Calculated properties

Compound, Space group, Case, Theory, Remark, Top optical phonon [cm-1], measured
NaZn2Cl5, No. 4, -, r2SCAN+rVV10, without LO-TO splitting, 334, -
rhombohedral sodium azide, -, -1.6% biaxial strain in the (0001) plane, DFT (PBEsol), without LO-TO splitting, 2262, -
GaAlAs2, R-3m, -, DFT (PBEsol), without LO-TO splitting, 233, -
BaAg2As2, No. 139, on the lattice of BaPd2As2, DFT (PBEsol), without LO-TO splitting, 246, -
Mo3Al, No. 221, -, EAM (force field), without LO-TO splitting, 240, -
zinc-blende boron nitride, -, -1.5% biaxial strain in the (001) plane, DFT (PBEsol), without LO-TO splitting, 1082, "unstrained BN (zinc blende (cubic), F-43m): highest zone-centre phonon 1056 cm⁻¹ (Raman scattering)"
NbVSi, No. 156, -, DFT (PBEsol), without LO-TO splitting, 420, -
KBiO2, No. 8, -, DFT (r2SCAN), without LO-TO splitting, 427, -
BiInSe3, No. 160, -, DFT (r2SCAN), without LO-TO splitting, 193, -
Li2AuAlAs2, No. 72, -, r2SCAN+rVV10, without LO-TO splitting, 359, -
MgZn2S3, No. 156, -, DFT (PBEsol), without LO-TO splitting, 379, -
xenotime-type lutetium arsenate, -, -, PET-OMAD-S (machine-learned potential), without LO-TO splitting, 832, highest zone-centre phonon 905 cm⁻¹ (polarised Raman)
WZ indium phosphide, -, -1% biaxial strain in the (0001) plane, PET-OMAD-S+D3(BJ) (machine-learned potential), without LO-TO splitting, 341, "unstrained InP (zinc blende, F-43m): highest zone-centre phonon 302 cm⁻¹ (confocal micro-Raman)"
hexagonal close-packed titanium, -, -, GFN1-xTB (tight binding), without LO-TO splitting, 305, -
VNb2CN2, I4/mmm, -, PET-MAD-S 1.6 (machine-learned potential), without LO-TO splitting, 787, -
LiAsF6, R-3, -, DFT (PBEsol), without LO-TO splitting, 665, "highest zone-centre phonon 712 cm⁻¹ (powder, infrared absorption)"
ScInAlN3, No. 156, "+3% uniaxial strain along [0001], other dimensions held", PET-OMat-S (machine-learned potential), without LO-TO splitting, 618, -
TiAgIr2, No. 123, on the lattice of TiAgAl2, PET-OMAD-S (machine-learned potential), without LO-TO splitting, 187, -
TaO(AsO4), No. 19, -, DFT (r2SCAN), without LO-TO splitting, 1064, -
rock-salt silver bromide, No. 225, at 6 GPa, PET-OMAD-S (machine-learned potential), without LO-TO splitting, 121, "AgBr (Fm-3m) at ambient pressure: highest zone-centre phonon 85 cm⁻¹ (25 K, far-infrared reflection)"
LaAg3B2, No. 191, -, DFT (PBEsol), without LO-TO splitting, 445, -
zinc-blende beryllium sulfide, No. 216, +1.5% uniaxial strain along [111], DFT (PBE), without LO-TO splitting, 556, -
NaGe3, Pm-3m, -, DFT (r2SCAN), without LO-TO splitting, 229, -
antifluorite sodium oxide, -, at 10 GPa, DFT (PBEsol), without LO-TO splitting, 376, -